First-principles data

tetragonal zinc manganese oxide(001) slab in I4₁/amd, a half layer of Zn termination above Mn₂O₄, from the bulk band edges / HSE06 / CBM depth below vacuum: 3.4 eV
orthorhombic Be₂Hg₂STe₃ in Pmm2 / MS-PBEl / formation energy from the elements: -0.3 eV/atom
cubic GdPdBi in F4̄3m / PBE0 (remark: in its own antiferromagnetic order) / net magnetic moment μ: 0.0 Bohr magnetons per atom
SrGa5Si in P4/mmm / r²SCAN, for the best-conducting or the mean polarisation / lowest plasmon energy (best-conducting or mean polarization): 12.91 eV
trigonal lithium barium orthophosphate in P31c / r2SCAN / max. phonon frequency: 1112 cm⁻¹ / frequency of the highest longitudinal optical (LO) mode at the Γ point: 1112 cm⁻¹ / DOS-weighted average phonon frequency ωav: 443 cm⁻¹ / Debye temperature θD from the average phonon frequency: 849 K / largest frequency gap in the phonon band structure: 340 cm⁻¹ / zero-point vibrational energy: 82.3 meV per atom
MgMoN2 in P63/mmc, -1.5% biaxial strain in the (10-10) plane / PBEsol on HSE06 bands+SOC / directionally averaged electron mobility at 300 K: 184.7 cm2/V·s / 300 K electron mobility averaged within the strain plane: 144.4 cm2/V·s / electron mobility perpendicular to the strained plane at 300 K: 265.3 cm2/V·s / one-third of the trace of the hole mobility tensor at 300 K: 678.5 cm2/V·s / mean in-plane hole mobility at 300 K (plane of strain): 562.7 cm2/V·s / hole mobility perpendicular to the strained plane at 300 K: 910.3 cm2/V·s
rhombohedral Ba₂CuO₂Cl in R3̄m / r2SCAN / size of the Cu NMR quadrupolar coupling CQ: 55.4 MHz / highest Cu NQR frequency: 27.7 MHz / zz component of the O electric-field-gradient tensor in its principal axis system: 5.87 ×10²¹ V/m² / electric field gradient asymmetry η at the oxygen nucleus: 0.00 / size of the O NMR quadrupolar coupling CQ: 3.63 MHz / highest O NQR frequency: 1.09 MHz
hexagonal WTeO₆ in P6/mmm, ε_biax = +2.4% in the (112̄0) plane / r2SCAN / lattice parameter a: 7.436 angstrom / lattice constant c: 7.747 angstrom / ρ_calc: 5.557 g/cm³ / average nearest-neighbor distance ⟨dNN⟩: 1.918 angstrom / shortest bond length from O to its first coordination sphere: 1.880 angstrom / maximum first-shell bond length around oxygen: 1.949 angstrom
tetragonal TaNi₁₄Cu in P4/mmm / r2SCAN / net spin moment μS from a spin-orbit calculation: 7.12 μB per formula unit
IrNiSi4 in R-3m / PET-OMat-S (machine-learned potential) / lowest optical-branch frequency at the BZ center (negative for an imaginary mode): 86.07 cm⁻¹
trigonal FeCo₂ in P3̄m1 / r2SCAN / largest local moment: 2.91 μB / net magnetization: 2.27 T / abs((N_↑ − N_↓)/(N_↑ + N_↓)) at EF: 60 % / ferromagnetic stabilization energy relative to the lowest competing magnetic order: 254 meV per magnetic atom
hexagonal YMg₂Cu₃ in P6₃/mmc / r2SCAN / ωp: 4.68 eV / rms Fermi velocity ⟨v_F²⟩^(1/2): 5.32 ×10⁵ m/s / ρλ: 12.7 ×10⁻¹⁶ Ω m² / ħω_p,min: 4.25 eV / maximum plasma frequency: 5.43 eV / figure of merit ρλ along the optimal transport axis: 10.3 ×10⁻¹⁶ Ω m²
rhombohedral Y₂P in R3̄m / r²SCAN+rVV10 / ΔE_hull: 67 meV per atom / cohesive energy: 5.27 eV/atom / ρ_calc: 4.21 g/cm³
monoclinic AlVTe₂O₈ in P2₁/c / LDA / cell volume per atom: 12 A^3/atom; vs expt.: volume 13.05 Å³/atom (298 K, diffraction)
rhombohedral MgMnAu₄Al₂ in R3̄m / r2SCAN / density of electronic states at εF: 0.25 per eV per atom
tetragonal Ni₆Zn₂CN in P4/mmm / r2SCAN / formation energy from the elements: -0.1 eV/atom
CuZn2F6 in P42/mnm / r2SCAN (remark: without LO-TO splitting) / highest phonon wavenumber at q = 0 (without LO–TO splitting): 532 cm⁻¹
orthorhombic trilithium heptaphosphide in P2₁2₁2₁, O at the P position, Wyck. 4a, frac. coords. 0.03 0.93 0.23, most defect-favoring growth limit / r²SCAN with HSE06 band edges / formation energy at the VBM for charge state +1: 1.47 eV / formation energy at the VBM for charge state 0: 2.44 eV / formation energy at the VBM for charge state -1: 3.44 eV
MgCo2(PO4)2 in P21/c / r²SCAN+U / electron density-of-states effective mass: 20 m0 / electron effective density of states (Nc) at 300 K: 2.3e+21 cm^-3 / gap to the next-higher conduction band in the same spin channel: 0.00 eV / mh: 35 m0 / mdh*: 22 m0 / effective density of states for holes at T = 300 K: 2.5e+21 cm^-3
monoclinic magnesium molybdate in C2/c / r²SCAN+rVV10 / ΔE_hull: 45 meV per atom / cohesive energy: 5.69 eV/atom / ρ_calc: 4.39 g/cm³
film of rhombohedral Ca₂AsI (101̄4) on tetragonal Ca₄As₂O (001) / r²SCAN+rVV10 / work of separation: 1.15 J/m² / shortest film–substrate distance: 2.81 angstrom / interfacial dipole shift: 0.43 eV
tetragonal ScCuAg in P4/nmm / r2SCAN / size of the Cu NMR quadrupolar coupling CQ: 3.67 MHz / highest Cu NQR frequency: 1.84 MHz / zz component of the Ag electric-field-gradient tensor in its principal axis system: -6.19 ×10²¹ V/m² / electric field gradient asymmetry η at the silver nucleus: 0.00
Ac5TlAl5 in P-6m2 / r2SCAN / average QTAIM atomic volume of Ac: 30.6 Å^3 / average QTAIM atomic volume of Tl: 45.6 Å^3 / average QTAIM atomic volume of Al: 25.0 Å^3
monoclinic mercurous sulphate in P2/c / r²SCAN+rVV10 / ΔE_hull: 0.0 meV per atom / cohesive energy: 3.36 eV/atom / ρ_calc: 7.20 g/cm³ / E_form (SOC): -1.070 eV/atom; vs expt.: formation enthalpy -1.1 eV/atom (monoclinic, 298 K)
rhombohedral HgCd₂O₃ in R3̄m / r2SCAN (remark: elastically unstable) / ρ_calc: 8.68 g/cm³
triclinic Ni₃Mn₂Ti(PO₄)₆ in P1 / r²SCAN+U shifted to the HSE06 gap / calculated absorption onset relative to the band gap: 0.00 eV / lowest photon energy with direct absorption coefficient α_dir ≥ 10 μm⁻¹: 1.81 eV / α_dir(589 nm): 16 per μm / ideal PCE at 0.5 μm absorber thickness (direct transitions only): 33.6 %
orthorhombic SrAu₃Zn₂ in Cmcm / r2SCAN / width of the photon-energy range with hyperbolic dispersion: 0.00 eV / average interband contribution to Im(ε) in the 800–2500 nm range: 42
tetragonal LaPt₂In₇(101) slab in I4/mmm, a half layer of In termination above In and In / r2SCAN / E_surf: 0.9 J/m²
orthorhombic holmium sesquiselenide in Fddd / r²SCAN+rVV10 / cV(298 K): 0.212 J/g·K
AgGaOS in P21/c / r²SCAN+SOC (remark: The undoped crystal's own electrons and holes change the coefficient by 10 μV/K or more up to 10¹⁸ per cm³ at 900 K, and the second set's often at heavier doping and lower temperature too. Those values hang on the gap, and on giving electrons and holes the same relaxation time. r2SCAN usually makes a gap too narrow. HSE06 gives these bands a gap of 1.91 eV) / Seebeck coefficient S of the undoped material in its most conductive direction at 900 K: -688 μV K⁻¹ / zero-doping Seebeck coefficient at 900 K in the second most conductive principal direction: -350 μV K⁻¹ / thermopower S at 900 K (undoped, direction of third-highest electrical conductivity): -312 μV K⁻¹
Sr2SnO4 in P42/ncm, +3.6% biaxial strain in the (001) plane / r2SCAN / strain along the (001) plane normal: -2.848 %
hexagonal CrNiGe in P6̄2m / r2SCAN / cell volume per atom: 13 A^3/atom